* Ga4Al2PSb5 (P3m1), +0.75% uniaxial strain along [1-100]: HSEsol calculated smallest direct gap 0.347 eV
* LiCd₂GaS₄ (I4̄2m), -1.5% biaxial strain in the (001) plane: HSE03 calculated smallest direct gap 2.827 eV, energy relative to the unstrained cell 1.625 meV/atom, mean in-plane stress, positive in tension -0.770 GPa
* In2PbCl2Br2 (C2/m), +2.4% biaxial strain in the (001) plane, other dimensions held: HSE06 calculated smallest direct gap 2.535 eV
* YScAl2N4 (C2/m), -1.2% biaxial strain in the (010) plane: HSE06 calculated smallest direct gap 2.812 eV
* LaScNb₂O₈ (I4̄): GW (G₀W₀@r²SCAN) calculated smallest direct gap 5.431 eV
* LaTaO₄ (I4₁/a), +1.2% biaxial strain in the (001) plane: PBEsol calculated smallest direct gap 4.678 eV
* baddeleyite-type TiO₂ (P2₁/c), +1.5% biaxial strain in the (001) plane: B3PW91 calculated smallest direct gap 4.082 eV; vs observed: unstrained TiO2 (anatase, I41/amd): smallest direct gap 3.5 eV
* Ra₂SrCaBr₈ (C2/m), +1% uniaxial strain along [010]: HSE06 calculated smallest direct gap 5.311 eV, energy relative to the unstrained cell 0.134 meV/atom, uniaxial stress, positive in tension 0.127 GPa
* TeS (P1): HSE06 calculated smallest direct gap 1.339 eV
* ZnAl₂Te₄ (P4̄2m): WC calculated smallest direct gap 1.522 eV
* AuSbSe₂ (R3̄m), on the lattice of AuIrSe2: HSE06 calculated smallest direct gap 1.226 eV
* RbBaSrO₆I (R3): DD-r²SCANH calculated smallest direct gap 5.787 eV
* RbSrCl₂Br(100) surface (P4/mbm), 11.4 Å film: MVS calculated smallest direct gap 5.742 eV
* Mg2SiO4 (P-3m1), +2% biaxial strain in the (0001) plane: DD-RSH-CAM calculated smallest direct gap 8.955 eV; vs observed: unstrained Mg2SiO4 (forsterite, olivine, Pnma): band gap 8.8 eV (approximate)
* Sr₂PbO₄ (P2₁/m), at 4 GPa: PBEsol calculated smallest direct gap 1.617 eV; vs observed: Sr2PbO4 (Pbam): optical gap 1.75 eV (roughly, at room temperature, by diffuse reflectance, on a powder)
* CsBr₂ (C2/m), on the lattice of FrBr2: PBEsol calculated smallest direct gap 2.165 eV
* Ba5SrTi4O14 (Amm2), at 3 GPa: LDA calculated smallest direct gap 1.878 eV
* ZrGeO₄ (P4/nbm): DSH calculated smallest direct gap 6.628 eV
* Ba₂Li₂STeF₂ (P4mm): MN15 calculated smallest direct gap 4.559 eV
* MgZn4O5 (Immm), +1% biaxial strain in the (001) plane: LAK calculated smallest direct gap 2.184 eV; vs observed: Zn0.8Mg0.2O (alloy, Fm-3m): smallest direct gap 4.73 eV (film, abstract says band gap)
* LaAuO₃ (Ama2): HSE06 calculated smallest direct gap 3.567 eV
* In4GaAsSb4 (R3m), at 1.5 GPa: HISS (remark: doubtful) calculated smallest direct gap 0.304 eV
* Ca₃YNP₂ (Immm): GW (G₀W₀@HSE06) calculated smallest direct gap 1.991 eV
* Sr₄SSe₃ (Cmmm): HSE06 calculated smallest direct gap 3.147 eV, hole mass (harmonic mean over directions) 0.460 m_e
* Al₄As₃Bi (P4̄3m): GW (G₀W₀@r²SCAN) calculated smallest direct gap 1.141 eV
* CsRbNaAlH₆ (F4̄3m): LDA calculated smallest direct gap 2.592 eV
* LuTaO₄ (C2/m): revPBE0 calculated smallest direct gap 6.805 eV
* CsHF (C2/m), +0.75% uniaxial strain along [100]: vdW-DF3-opt1 calculated smallest direct gap 5.558 eV
* Li₆OTe₂ (P3̄m1): HSE06 calculated smallest direct gap 2.377 eV
* MgGeN₂ (R3̄m), -3% biaxial strain in the (10-10) plane, other dimensions held: r²SCANh calculated smallest direct gap 4.688 eV; vs observed: MgGeN2 (Pna21): band gap 4.28 eV (film, optical transmittance)
* wurtzite CdSe: TPSSh calculated smallest direct gap 1.403 eV; vs observed: band gap 1.74 eV (300 K)
* SrNb₂O₆ (P3̄1m), -2.4% biaxial strain in the (0001) plane, other dimensions held: vdW-DF2 calculated smallest direct gap 3.853 eV; vs observed: unstrained SrNb2O6 (P21/c): band gap 4.18 eV (powder, UV-vis diffuse reflectance absorption edge)